Computed values

## Na3PaF8 (Pm-3m)
r2SCAN meta-GGA results
formation enthalpy: -3.61 eV/atom

## VCl$_3$ (vanadium(III) chloride) (P$\bar{1}$), at T = 600 K
r2SCAN+U+rVV10 results
median velocity of phonons carrying heat along the best-conducting direction: 2.2 km s⁻¹
median lifetime of heat-carrying phonons along the direction of highest thermal conductivity: 3.3 ps

## Zn$_2$Au$_2$LaBa (P$\bar{3}$m1)
r2SCAN meta-GGA results
Ba-site V$_{zz}$: -7.80 ×10²¹ V/m²
EFG asymmetry parameter η at the Ba site: 0.00
absolute value of eQV_zz/h at the barium nucleus: 44.5 MHz
highest Ba NQR frequency: 22.3 MHz
La-site V$_{zz}$: -1.15 ×10²¹ V/m²
EFG asymmetry parameter η at the La site: 0.00

## CaKBO$_3$ (P6$_3$/mmc)
r2SCAN meta-GGA results
avg. Bader vol. (K): 17.9 Å3
avg. Bader vol. (Ca): 11.8 Å3
avg. Bader vol. (B): 1.6 Å3
avg. Bader vol. (O): 16.5 Å3

## Zn$_2$MgN$_2$ (P$\bar{3}$m1)
r2SCAN meta-GGA results
dimensionless Fröhlich hole–LO-phonon coupling strength: 1.5
Frohlich parameter (electron): 0.51

## LiGeBO4 (I-4), at 300 K
r2SCAN meta-GGA results
lattice contribution to the thermal conductivity along a within one grain of size 100 nm: 12 W/m·K
lattice thermal conductivity along the b axis within a single 100 nm grain: 12 W/m·K
lattice thermal conductivity along the c axis within a single 100 nm grain: 11 W/m·K

## GaTaO$_4$ (gallium tantalate) (Pna2$_1$)
HSE06 hybrid DFT results
calculated band gap: 4.82 eV
experiment: GaTaO4 (P2/c): band gap 4.61 eV (powder, diffuse reflectance)

## cubic NiAl(110) on an orthorhombic BaI$_2$(001) substrate
r2SCAN+rVV10 with HSE06 band edges results
remark: this method failed a lab check: a barrier's change between two metals on one substrate
electron injection barrier: 1.77 eV
hole injection barrier: 2.13 eV